As measured, ZnS (F-43m) has a transverse speed of sound of 2.776 km/s (295 K, Voigt-Reuss-Hill average of measured elastic constants). As measured, ZnS (sphalerite, F-43m) has a longitudinal speed of sound of 5.31 km/s (mean value for mineral). As measured, ZnS (zincblende, F-43m) has a Debye temperature of 315 K. According to r2SCAN meta-GGA, 6H-ZnS [P6_3mc] has a K/μ of 2.20, a longitudinal elastic wave velocity (v_l) of 5.52 km/s, a sound velocity v_T (shear mode) of 2.94 km/s, a mean acoustic wave velocity of 3.28 km/s, a Debye characteristic temperature of 363 K and a minimum phonon thermal conductivity of 0.87 W/mK.
At the r2SCAN+rVV10 level, C27H34N6RuSi3 [R3] shows a K/μ of 2.45, a longitudinal elastic wave velocity (v_l) of 3.13 km/s, a sound velocity v_T (shear mode) of 1.61 km/s, a mean acoustic wave velocity of 1.81 km/s, a Debye characteristic temperature of 248 K and a minimum phonon thermal conductivity of 0.76 W/mK.
According to r2SCAN meta-GGA, TaRh6Zn5 [Cmmm] (remark: metallic, and in good metals electrons carry most of the heat) has a K/μ of 2.46, a longitudinal elastic wave velocity (v_l) of 5.29 km/s, a sound velocity v_T (shear mode) of 2.71 km/s, a mean acoustic wave velocity of 3.04 km/s, a Debye characteristic temperature of 378 K and a minimum phonon thermal conductivity of 1.0 W/mK.
According to r2SCAN meta-GGA, ordered Hf0.5Zr0.5Co2B2 [P4/mmm] (remark: metallic, and in good metals electrons carry most of the heat) has a K/μ of 1.44, a longitudinal elastic wave velocity (v_l) of 7.35 km/s, a sound velocity v_T (shear mode) of 4.42 km/s, a mean acoustic wave velocity of 4.89 km/s, a Debye characteristic temperature of 673 K and a minimum phonon thermal conductivity of 1.9 W/mK.
According to r2SCAN meta-GGA, ScCu12 [I4/mmm] (remark: metallic, and in good metals electrons carry most of the heat) has a K/μ of 2.88, a longitudinal elastic wave velocity (v_l) of 5.08 km/s, a sound velocity v_T (shear mode) of 2.48 km/s, a mean acoustic wave velocity of 2.78 km/s, a Debye characteristic temperature of 357 K and a minimum phonon thermal conductivity of 1.0 W/mK.
At the r2SCAN meta-GGA level, Na2La2Ti3O10 [I4/mmm] shows a K/μ of 2.00, a longitudinal elastic wave velocity (v_l) of 6.75 km/s, a sound velocity v_T (shear mode) of 3.70 km/s, a mean acoustic wave velocity of 4.12 km/s, a Debye characteristic temperature of 530 K and a minimum phonon thermal conductivity of 1.5 W/mK.
At the r2SCAN meta-GGA level, ordered LaZn2Ga0.5Al1.5 [P-4m2] (remark: metallic, and in good metals electrons carry most of the heat) shows a K/μ of 1.60, a longitudinal elastic wave velocity (v_l) of 4.95 km/s, a sound velocity v_T (shear mode) of 2.89 km/s, a mean acoustic wave velocity of 3.20 km/s, a Debye characteristic temperature of 352 K and a minimum phonon thermal conductivity of 0.81 W/mK.
At the r2SCAN+rVV10 level, C7H11N3O5 [P2_1] shows a K/μ of 2.84, a longitudinal elastic wave velocity (v_l) of 3.87 km/s, a sound velocity v_T (shear mode) of 1.89 km/s, a mean acoustic wave velocity of 2.13 km/s, a Debye characteristic temperature of 313 K and a minimum phonon thermal conductivity of 1.0 W/mK.
At the r2SCAN meta-GGA level, Ba2ScHO3 [I4mm] shows a K/μ of 1.86, a longitudinal elastic wave velocity (v_l) of 5.16 km/s, a sound velocity v_T (shear mode) of 2.89 km/s, a mean acoustic wave velocity of 3.21 km/s, a Debye characteristic temperature of 374 K and a minimum phonon thermal conductivity of 0.93 W/mK.
Experiment gives Ag8SnSe6 (Pmn21) a mean speed of sound of 1.533 km/s (polycrystal, 295 K, ultrasonic pulse-echo). According to r2SCAN meta-GGA, low-temperature argyrodite Ag8SnSe6 has a K/μ of 3.37, a longitudinal elastic wave velocity (v_l) of 2.88 km/s, a sound velocity v_T (shear mode) of 1.33 km/s, a mean acoustic wave velocity of 1.50 km/s, a Debye characteristic temperature of 156 K and a minimum phonon thermal conductivity of 0.38 W/mK.
According to r2SCAN+rVV10, CdIn4As4Se [R3m] has a K/μ of 2.31, a longitudinal elastic wave velocity (v_l) of 4.07 km/s, a sound velocity v_T (shear mode) of 2.13 km/s, a mean acoustic wave velocity of 2.38 km/s, a Debye characteristic temperature of 233 K and a minimum phonon thermal conductivity of 0.50 W/mK.
According to r2SCAN meta-GGA, Pt4Au [R-3m] (remark: metallic, and in good metals electrons carry most of the heat) has a K/μ of 5.58, a longitudinal elastic wave velocity (v_l) of 3.82 km/s, a sound velocity v_T (shear mode) of 1.45 km/s, a mean acoustic wave velocity of 1.65 km/s, a Debye characteristic temperature of 196 K and a minimum phonon thermal conductivity of 0.60 W/mK.
At the r2SCAN meta-GGA level, yttrium nickel zinc silicide (Y2Ni3ZnSi4) [P-4m2] (remark: metallic, and in good metals electrons carry most of the heat) shows a K/μ of 1.82, a longitudinal elastic wave velocity (v_l) of 6.40 km/s, a sound velocity v_T (shear mode) of 3.61 km/s, a mean acoustic wave velocity of 4.01 km/s, a Debye characteristic temperature of 483 K and a minimum phonon thermal conductivity of 1.2 W/mK.
At the r2SCAN meta-GGA level, Zr6PtAl2 [P-62m] (remark: metallic, and in good metals electrons carry most of the heat) shows a K/μ of 2.01, a longitudinal elastic wave velocity (v_l) of 5.20 km/s, a sound velocity v_T (shear mode) of 2.85 km/s, a mean acoustic wave velocity of 3.17 km/s, a Debye characteristic temperature of 343 K and a minimum phonon thermal conductivity of 0.80 W/mK.
At the r2SCAN meta-GGA level, Na5Al(PO4)2F2 [P-3] shows a K/μ of 1.66, a longitudinal elastic wave velocity (v_l) of 6.76 km/s, a sound velocity v_T (shear mode) of 3.91 km/s, a mean acoustic wave velocity of 4.34 km/s, a Debye characteristic temperature of 572 K and a minimum phonon thermal conductivity of 1.6 W/mK.
At the r2SCAN meta-GGA level, Y3Pt4Al4 intermetallic [Immm] (remark: metallic, and in good metals electrons carry most of the heat) shows a K/μ of 3.65, a longitudinal elastic wave velocity (v_l) of 4.33 km/s, a sound velocity v_T (shear mode) of 1.94 km/s, a mean acoustic wave velocity of 2.19 km/s, a Debye characteristic temperature of 245 K and a minimum phonon thermal conductivity of 0.64 W/mK.
At the r2SCAN meta-GGA level, Mg6RhPd5 intermetallic [Cmmm] (remark: metallic, and in good metals electrons carry most of the heat) shows a K/μ of 3.17, a longitudinal elastic wave velocity (v_l) of 4.69 km/s, a sound velocity v_T (shear mode) of 2.21 km/s, a mean acoustic wave velocity of 2.49 km/s, a Debye characteristic temperature of 297 K and a minimum phonon thermal conductivity of 0.82 W/mK.
At the r2SCAN meta-GGA level, Cu2SiSe3 [Cmc21] shows a K/μ of 2.26, a longitudinal elastic wave velocity (v_l) of 4.66 km/s, a sound velocity v_T (shear mode) of 2.46 km/s, a mean acoustic wave velocity of 2.75 km/s, a Debye characteristic temperature of 298 K and a minimum phonon thermal conductivity of 0.71 W/mK.
According to r2SCAN meta-GGA, CaY2MgAu4 intermetallic [R-3m] (remark: metallic, and in good metals electrons carry most of the heat) has a K/μ of 3.63, a longitudinal elastic wave velocity (v_l) of 3.38 km/s, a sound velocity v_T (shear mode) of 1.52 km/s, a mean acoustic wave velocity of 1.71 km/s, a Debye characteristic temperature of 183 K and a minimum phonon thermal conductivity of 0.46 W/mK.
At the r2SCAN meta-GGA level, MnPd2 intermetallic [C2/m] (remark: metallic, and in good metals electrons carry most of the heat) shows a K/μ of 2.56, a longitudinal elastic wave velocity (v_l) of 4.82 km/s, a sound velocity v_T (shear mode) of 2.44 km/s, a mean acoustic wave velocity of 2.74 km/s, a Debye characteristic temperature of 331 K and a minimum phonon thermal conductivity of 0.89 W/mK.
According to r2SCAN meta-GGA, La2Cu(SeO3)4 [P21/c] has a K/μ of 2.33, a longitudinal elastic wave velocity (v_l) of 4.15 km/s, a sound velocity v_T (shear mode) of 2.17 km/s, a mean acoustic wave velocity of 2.43 km/s, a Debye characteristic temperature of 288 K and a minimum phonon thermal conductivity of 0.75 W/mK.
According to r2SCAN meta-GGA, Hf2Co2Ni5 [C2/m] (remark: metallic, and in good metals electrons carry most of the heat) has a K/μ of 2.46, a longitudinal elastic wave velocity (v_l) of 5.19 km/s, a sound velocity v_T (shear mode) of 2.67 km/s, a mean acoustic wave velocity of 2.99 km/s, a Debye characteristic temperature of 383 K and a minimum phonon thermal conductivity of 1.1 W/mK.
According to r2SCAN meta-GGA, ZrCoPt2 intermetallic [P4/mmm] (remark: metallic, and in good metals electrons carry most of the heat) has a K/μ of 1.93, a longitudinal elastic wave velocity (v_l) of 4.91 km/s, a sound velocity v_T (shear mode) of 2.72 km/s, a mean acoustic wave velocity of 3.03 km/s, a Debye characteristic temperature of 363 K and a minimum phonon thermal conductivity of 0.93 W/mK.
According to r2SCAN meta-GGA, Zr4CN3 [Pm-3m] (remark: metallic, and in good metals electrons carry most of the heat) has a K/μ of 1.50, a longitudinal elastic wave velocity (v_l) of 8.28 km/s, a sound velocity v_T (shear mode) of 4.92 km/s, a mean acoustic wave velocity of 5.45 km/s, a Debye characteristic temperature of 703 K and a minimum phonon thermal conductivity of 1.9 W/mK.